Simulation summary

With DFT (LDA), we obtain for CaNi3ZnAl (P2/m) a calculated band gap of 0.00 eV.
Calculations on Sr3Ca4Ag (P4/mmm) with DFT-r2SCAN yield a calculated band gap of 0.00 eV.
Calculations on Pb2RuCl8 (C2/m) with DFT-HSE06 yield a calculated band gap of 1.81 eV.
With DFT-PBEsol, we obtain for AuAl (P21/m) (+1% [001] uniaxial strain) a calculated band gap of 0.00 eV. Experiment gives unstrained AuAl (monoclinic B31, P21/m) a band gap of 0 eV (metallic, no gap).
Calculations on HgSnSe (P3m1) with DFT-HSE06 yield a calculated band gap of 0.00 eV.
With r²SCAN+D3(BJ)-ATM, we obtain for VNbMoP3 (R3) (-1.6% (0001) biaxial strain) a calculated band gap of 0.00 eV.
Calculations on Pt4Sn5 (P63/mmc) with DFT-r2SCAN yield a calculated band gap of 0.00 eV.
With DFT-HSE06, we obtain for Cs2NiVS4 (C2/c) a calculated band gap of 2.11 eV.
With evGW0@PBEsol, we obtain for CaInCl3 (Cmcm) a calculated band gap of 5.28 eV.
With DFT (LDA), we obtain for ScMnRuSi2 (I-4m2) a calculated band gap of 0.00 eV.
With DFT-HSE06, we obtain for Li3Cu2FeO6 (C2/m) a calculated band gap of 2.08 eV.
With DFT-HSE06, we obtain for Cs2AgPtO4 (Amm2) a calculated band gap of 1.33 eV.
With DFT-HSE06, we obtain for Pb4CdSe3Te2 (R-3m) a calculated band gap of 0.99 eV.
With DFT-HSE06, we obtain for TiVO4 (Pm) a calculated band gap of 2.49 eV.
With N12, we obtain for BaNiSi2 (P21/m) a calculated band gap of 0.00 eV.
With DFT (LDA), we obtain for HfTa2N (P4/nmm) (at 2 GPa) a calculated band gap of 0.00 eV.
Calculations on Al2IrO6 (P42/mnm) with DFT-HSE06 yield a calculated band gap of 0.99 eV.
With DFT-HSE06, we obtain for SiAs (R-3m) a calculated band gap of 1.07 eV. As measured, SiAs (C2/m) has a band gap of 1.45 eV (powder, diffuse reflectance).
Calculations on TiW2RuN2 (Imm2) with DFT-r2SCAN yield a calculated band gap of 0.00 eV.
With DFT-r2SCAN, we obtain for CuO (Cmce) a calculated band gap of 0.00 eV.
With DFT-r2SCAN, we obtain for Hf3FeAl3Ge2 (P-62m) a calculated band gap of 0.00 eV.
Calculations on post-perovskite Al2O3 with DFT-HSE06 yield a calculated band gap of 6.51 eV. As measured, Al2O3 (R-3c) has a band gap of 9.0 eV.
Calculations on ZrPt6Si4 (P-6m2) (on the lattice of ZrNi6Si4) with DFT-HSE06 yield a calculated band gap of 0.00 eV.
Calculations on a (010)-oriented film of GaAl2N3 (thickness ≈ 14 Å, indexed as {110} in the underlying cubic cell, Sc substituted for the outermost Al) with DFT-HSE06 yield a calculated band gap of 3.23 eV.
With LDA (VWN), we obtain for Cr2B (I4/mcm) (at 3 GPa) a calculated band gap of 0.00 eV. Experimentally, Cr2B (tetragonal, I4/mcm) at ambient pressure has a band gap of 0 eV (metallic, no gap).
With DFT-HSE06, we obtain for Pd3Ag (Cmmm) a calculated band gap of 0.00 eV.
Calculations on Y2Bi2O7 (P21) with DFT-HSE06 yield a calculated band gap of 2.36 eV.
With G0W0 with spin-orbit coupling, we obtain for In2SeS (P-6m2) a calculated band gap of 1.57 eV.
With DFT-HSE06, we obtain for HoErO2S (P3m1) (remark: 4f levels left out) a calculated band gap of 4.14 eV.
With DFT-HSE06, we obtain for Na2Mo4O13 (P-1) a calculated band gap of 3.36 eV.
With DFT-HSE06, we obtain for ScAgSeTe (R-3m) a calculated band gap of 1.77 eV.
Calculations on K2CeHfS4 (P2/m) with DFT-HSE06 yield a calculated band gap of 0.00 eV.